Simulation summary

* ZrSb (#194): r2SCAN+rVV10 volume 25 Å³ per atom
* CsCl-type PdCa (Pm-3m): PBE (remark: doubtful) mean Fermi velocity 4.826 10⁵ m/s
* B$_2$NAs (#115), ε$_{biax}$ = -2% in the (001) plane: r2SCAN strain normal to the (001) plane 0.851 %
* Tl$_2$Co$_3$O$_3$(SO$_4$)$_2$ (#150): r2SCAN volume 16 Å³ per atom
* AgAl (#187): r2SCAN volume 16 Å³ per atom [expt.: AgAl (R-3m): volume = 17.18 Å³/atom (diffraction)]
* lone Si in polar HfO2 at Δμ(O) = −2 eV: r2SCAN (Freysoldt) (remark: Fermi level 2 eV below the conduction edge) formation energy 2.20 eV
* hcp Mg, under an applied pressure of 6 GPa: r2SCAN resistivity times mean free path, ρλ (in the basal plane) 10.81 10⁻¹⁶ Ω m², resistivity times mean free path, ρλ (along c) 9.636 10⁻¹⁶ Ω m²
* Ba$_2$Cu$_3$O$_4$Cl$_2$ (#139): r2SCAN volume 19 Å³ per atom [expt.: volume = 19.10 Å³/atom (diffraction)]
* rock salt MgSe: PET-OMat-S+D3(BJ) (machine-learned potential) volume 20 Å³ per atom
* SnGeS$_2$ (#160): optB86b-vdW net magnetic moment 0.0 μB per atom
* Cs$_2$AgRhF$_6$ (#225), element: Rh: PBEsol+U+V (U and V by linear response) largest moment of an atom by PBEsol+U+V 0.00 μB
* Ir$_2$Si (#225): PBE density 15.21 g/cm³, energy above competing phases 46 meV/atom, cohesive energy 6.88 eV/atom, states at Fermi level 0.85 per eV per atom [expt.: Ir2Si (Pnma): density = 17.066 g/cm³ (X-ray)]
* MgGeN$_2$ (#156): AM05 volume 12 Å³ per atom
* 2H-CdI$_2$: G0W0 with spin-orbit coupling theoretical band gap 3.6 eV [expt.: band gap = 3.48 eV (an indirect gap, at 77 K, by optical absorption, on a single crystal)]
* LiSmS$_2$ (#166): r2SCAN+rVV10 volume 21 Å³ per atom
* SrI$_2$ (#62): HSE06 theoretical band gap 4.5 eV
* VIrAs (Pnma): r2SCAN linear response, Monte Carlo Néel temperature by linear response 613 K
* BaZr2SnO6 (R3m): r2SCAN+rVV10, with polar phonons by Feynman's polaron mass of the electrons' large polaron 1.914 mₑ
* SnP$_7$ (#148): r2SCAN density 2.60 g/cm³, cohesive energy 3.34 eV/atom
* CaRuIrSi$_2$ (#119), (001)-oriented surface, different surface termination: r2SCAN surface energy 1.3 J/m²
* SrS$_3$ (#113): HSE06 theoretical least direct gap 2.60 eV, density 3.39 g/cm³, energy above competing phases 66 meV/atom
* α-Ti (#194), under an applied pressure of 10 GPa: MEAM (force field) lowest optical phonon at the zone centre (negative if imaginary) 180.1 cm⁻¹
* TaIrGe (#62): r2SCAN density 15.98 g/cm³, energy above competing phases -21 meV/atom, cohesive energy 6.82 eV/atom, states at Fermi level 0.18 per eV per atom
* Al(SO$_4$)(OH) (#15): PBE formation energy -1.8 eV per atom